Crystal  Space group  Case  Functional  Result  experimental value
pyrite-type PdN2  -  absolute temperature 300 K  r²SCAN  frequency below which heat is carried (50%) 90 cm-1; frequency below which heat is carried (90%) 132 cm-1  -
Cu3AsS4  P-43m, no. 215  under biaxial strain of -1.6% in the (001) plane  PBEsol  volume 17.7 Å³ per atom  unstrained Cu3AsS4 (Pmn21): volume 18.37 Å³/atom (diffraction)
CrMo2O6  P4_2/mnm, no. 136  -  r²SCAN+U  overpotential of oxygen evolution 0.50 V; free energy of the step from OH to O 1.73 eV; free energy of adsorbed OH 0.46 eV; distance from 1.6 eV of the free energy of the step from OH to O 0.13 eV  -
Ac2Al3Si  Pmm2, no. 25  -  r²SCAN  bulk modulus 68 GPa  -